DFT results

With r2SCAN and r2SCAN+rVV10, we obtain for NbCu<sub>3</sub>Te<sub>3</sub>Se in R3m, rhombohedral (remark: signs depend on the cell's orientation) an electro-optic tensor element r<sub>22</sub> of -1.52 pm/V, an electro-optic tensor element r<sub>33</sub> of 0.60 pm/V, an electro-optic tensor element r<sub>51</sub> of -0.48 pm/V and an electro-optic tensor element r<sub>13</sub> of -0.20 pm/V.
Calculations on PdRhMnSc in F-43m, cubic with r2SCAN with spin–orbit coupling yield a spin contribution to the magnetization of 0.84 T.
Calculations on FeMg<sub>14</sub>CuO<sub>16</sub> in Pmmm, orthorhombic with r2SCAN+U (remark: has imaginary modes) yield a most negative phonon frequency of -462 cm-1.
With r2SCAN+rVV10 with HSE06 band edges, we obtain for WSeS/In2Se3-oct bilayer a conduction band step from In<sub>2</sub>Se<sub>3</sub>-oct to WSeS of 1.266 eV.
Calculations on V3Pd7 in C2/m with r2SCAN yield an electronic DOS at the Fermi energy of 0.78 per eV per atom.
With PET-OMat-S (machine-learned potential), we obtain for a neutral Ni-on-Bi antisite (Ni<sub>Bi</sub>) in BiNiLa in F-43m, cubic (24-atom cell, chemical potentials of the pure elements) an E<sub>form</sub> of 2.85 eV.
Calculations on C3H5NO3 in P21/c with r2SCAN+rVV10 yield a ΔE(VB1–VB2) of 0.00 eV.
Calculations on a native Al interstitial (Al<sub>i</sub>) in β-AlGaO<sub>3</sub> with DD-RSH-CAM yield a trap level E<sub>t</sub> − E<sub>v</sub> (3+/1+) of 5.21 eV and a trap depth E<sub>c</sub> − E<sub>t</sub> (3+/1+) of 1.81 eV.
With TASK, we obtain for half-Heusler TiIrAs in F-43m a harmonic mean of the directional hole effective masses of 0.378 m_e.
With r2SCAN+U, we obtain for Mg2V3O8 in P63mc a V<sub>zz</sub> at the V nucleus of 7.36 ×10²¹ V/m², a η<sub>Q</sub>(V) of 0.89, an unsigned quadrupole coupling constant (QCC) of V of 9.25 MHz and a highest-frequency V NQR line of 1.82 MHz.
Calculations on scheelite-type barium tungstate in I4<sub>1</sub>/a, tetragonal with CHGNet 0.3.0 (machine-learned potential) yield a cell volume per atom of 17.6 A^3/atom.
Calculations on Al<sub>2</sub>Au<sub>5</sub>Pd<sub>5</sub> in C2/m, monoclinic with r2SCAN yield a V<sub>zz</sub> at the Al nucleus of -1.17 ×10²¹ V/m², a η<sub>Q</sub>(Al) of 0.17, an unsigned quadrupole coupling constant (QCC) of Al of 4.16 MHz and a highest-frequency Al NQR line of 1.24 MHz.
Calculations on thallium hexafluorophosphate in R-3m, rhombohedral with r2SCAN+rVV10 yield a crystallographic density D<sub>x</sub> of 5.10 g/cm³, a formation energy ΔE<sub>cp</sub> relative to the most competing phases of 6 meV atom⁻¹ and a cohesive energy per atom of 4.11 eV/atom. In experiments on TlPF6 (phase not stated), the density is 4.6 g/cm³ (298 K).
With r2SCAN, we obtain for SnPt<sub>2</sub>SrSb in P4/nmm, tetragonal a PDOS(E<sub>F</sub>) of strontium 4d orbitals per eV per atom of Sr of 0.39, a PDOS(E<sub>F</sub>) of platinum 5d orbitals per eV per atom of Pt of 0.31, a PDOS(E<sub>F</sub>) of tin 5s orbitals per eV per atom of Sn of 0.046, a PDOS(E<sub>F</sub>) of tin 5p orbitals per eV per atom of Sn of 0.31, a PDOS(E<sub>F</sub>) of antimony 5s orbitals per eV per atom of Sb of 0.041 and a PDOS(E<sub>F</sub>) of antimony 5p orbitals per eV per atom of Sb of 0.51.
With r2SCAN+rVV10, we obtain for KCuUSe4 in P21/m an absolute local spin moment on U including SOC of 1.50 μ_B.
With r2SCAN, we obtain for monoclinic barium bismuthate in C2/m, monoclinic a 46 component of the elastic stiffness tensor in Voigt notation of -2.0 GPa.
With LDA, we obtain for the (001) lanthanum vanadate surface in I4<sub>1</sub>/a, tetragonal (14.8 Å slab) a surface electron affinity (EA) of 4.09 eV.
Calculations on the (001) Ir<sub>3</sub>MgGe<sub>2</sub> surface in Pnma, orthorhombic with RPBE yield an energy of hydrogen adsorption with the revised Perdew–Burke–Ernzerhof (RPBE) functional of -0.63 eV, a DFT-RPBE OH adsorption energy of -0.18 eV and a H adsorption energy minus OH adsorption energy (RPBE) of -0.44 eV.
Calculations on BiSn<sub>2</sub>Rb<sub>2</sub>As in P3m1, trigonal with r2SCAN+rVV10 yield a CBM effective mass of 0.36 m_e.
With r2SCAN+rVV10, we obtain for HgCdTe<sub>2</sub>(001) [P-4m2] [zincblende (100)]/Ca<sub>2</sub>Si(100) [Pnma] a shortest interatomic distance across the interface of 2.46 Å.
Calculations on silicon diselenide in I-42d, tetragonal with HSE06 yield a ΔH<sub>f</sub> of -0.53 eV/atom. Measurements on SiSe2 (phase not stated) find a formation enthalpy of -177.6 kJ/mol (single crystal, 298.15 K, fluorine combustion calorimetry).
Calculations on electrons in the conduction band of CuGeSiP<sub>3</sub> in Cm, monoclinic with r2SCAN with spin–orbit coupling (remark: The undoped crystal's own electrons and holes change the coefficient by 10 μV/K or more up to 10²⁰ per cm³ at 300 K, up to 10²⁰ at 600 K and up to 10²⁰ at 900 K, and the second set's often at heavier doping and lower temperature too. Those values hang on the overlap, and on giving electrons and holes the same relaxation time. r2SCAN can close a real gap. HSE06 gives these bands a gap of 0.37 eV) yield a Seebeck coefficient S at T = 300 K and doping concentration 1e+18 cm⁻³ of -15 μV K⁻¹, a Seebeck coefficient S at T = 300 K and doping concentration 1e+19 cm⁻³ of -26 μV K⁻¹, a Seebeck coefficient S at T = 300 K and doping concentration 1e+20 cm⁻³ of -87 μV K⁻¹ and a Seebeck coefficient S at T = 300 K and doping concentration 1e+21 cm⁻³ of -41 μV K⁻¹.
Calculations on Si<sub>2</sub>Ge<sub>3</sub>C in Imm2, orthorhombic (under an applied pressure of 5 GPa) with GFN1-xTB (tight binding) yield a min. optical phonon freq. at Γ (imag. as negative) of 56.71 cm-1.
Calculations on Ba<sub>4</sub>NaSb<sub>3</sub>O<sub>12</sub> in Im-3m, cubic with r2SCAN yield a cell volume per atom of 14.3 A^3/atom. Experimentally, it has a volume of 14.18 Å³/atom (298 K, diffraction).
Calculations on CaYAl in P63/mmc with r2SCAN yield a reflectance at a wavelength of 450 nm of 44 %, a reflectance at a wavelength of 550 nm of 53 %, a reflectance at a wavelength of 633 nm of 59 % and a reflectance at a wavelength of 650 nm of 59 %.
Calculations on Zr<sub>2</sub>Mg<sub>3</sub>O<sub>7</sub> in Cmcm, orthorhombic with r2SCAN yield a cell volume per atom of 11.9 A^3/atom.
Calculations on F on the Se site (F<sub>Se</sub>) in Cu<sub>2</sub>B<sub>2</sub>SeS<sub>3</sub> in C2, monoclinic with r2SCAN with HSE06 band edges yield a trap level E<sub>t</sub> − E<sub>v</sub> (1+/0) of 1.53 eV, a donor ionization energy (1+/0) of 1.04 eV, an acceptor ionization energy (0/1−) of 1.82 eV, a trap depth E<sub>c</sub> − E<sub>t</sub> (0/1−) of 0.75 eV, a trap level E<sub>t</sub> − E<sub>v</sub> (1−/2−) of 2.39 eV and a trap depth E<sub>c</sub> − E<sub>t</sub> (1−/2−) of 0.18 eV.
With r2SCAN, we obtain for Ba<sub>3</sub>Si<sub>2</sub>O<sub>5</sub>Br<sub>4</sub> in P42<sub>1</sub>2, tetragonal a cell volume per atom of 26.2 A^3/atom.
With HSE06, we obtain for the (100) InAg<sub>5</sub>Au<sub>4</sub> surface in C2/m, monoclinic (14.5 Å slab) (remark: doubtful: the k-mesh, or the interpolation on it, may be too coarse) a work function Φ of 4.39 eV.
Calculations on NiRuSbO6 in P-31c (at 300 K) with r2SCAN+U yield a frequency at 50% cumulative lattice thermal conductivity of 69 cm-1 and a frequency at 90% cumulative lattice thermal conductivity of 192 cm-1.
Calculations on RbCuMn2Cl8 in P-3 with r2SCAN+U+rVV10 yield an effective hole mass parallel to the ab plane of 2.2 m_e and a hole mass parallel to the c-axis of 6.1 m_e.
With vdW-DF3-opt2, we obtain for Mg4CdZnO6 in P-3m1 a calculated direct band gap of 2.184 eV.